First-principles data

r2SCAN gives ZnCo4MgY2 [#25] a mean atomic volume of 17.2 Å³ per atom.

PBEsol gives AlNb2C MAX phase [#194] (+3.6% uniaxial strain along [0001]) a mean atomic volume of 14.6 Å³ per atom.

In the lab, CaO (Fm-3m) at ambient pressure shows a volume of 13.94 Å³/atom (298 K, diffraction). rigid-ion Morse (force field) gives rock salt calcium oxide [#225] (at 12 GPa) a mean atomic volume of 12.6 Å³ per atom.

In the lab, RbAg5Se3 (P4/nbm) shows a volume of 22.83 Å³/atom (diffraction). r²SCAN+rVV10 predicts that RbAg5Se3 [P4/nbm] has a mean atomic volume of 22.2 Å³ per atom.

r2SCAN gives CsTcO2HF2 [#11] a mean atomic volume of 16.1 Å³ per atom.

When CdTe (F-43m) is measured, the volume is 34.01 Å³/atom (diffraction). PET-MAD-S 1.6+D3(BJ) (machine-learned potential) gives zinc blende cadmium telluride [#216] a mean atomic volume of 34.5 Å³ per atom.

r2SCAN predicts that CoMnC2O6 [#14] has a mean atomic volume of 9.7 Å³ per atom.

Experimentally, unstrained BaF2 (Fm-3m) has a volume of 19.86 Å³/atom (diffraction). PBEsol predicts that cubic BaF2 [Fm-3m] (-1.2% uniaxial strain along [001]) has a mean atomic volume of 19.4 Å³ per atom.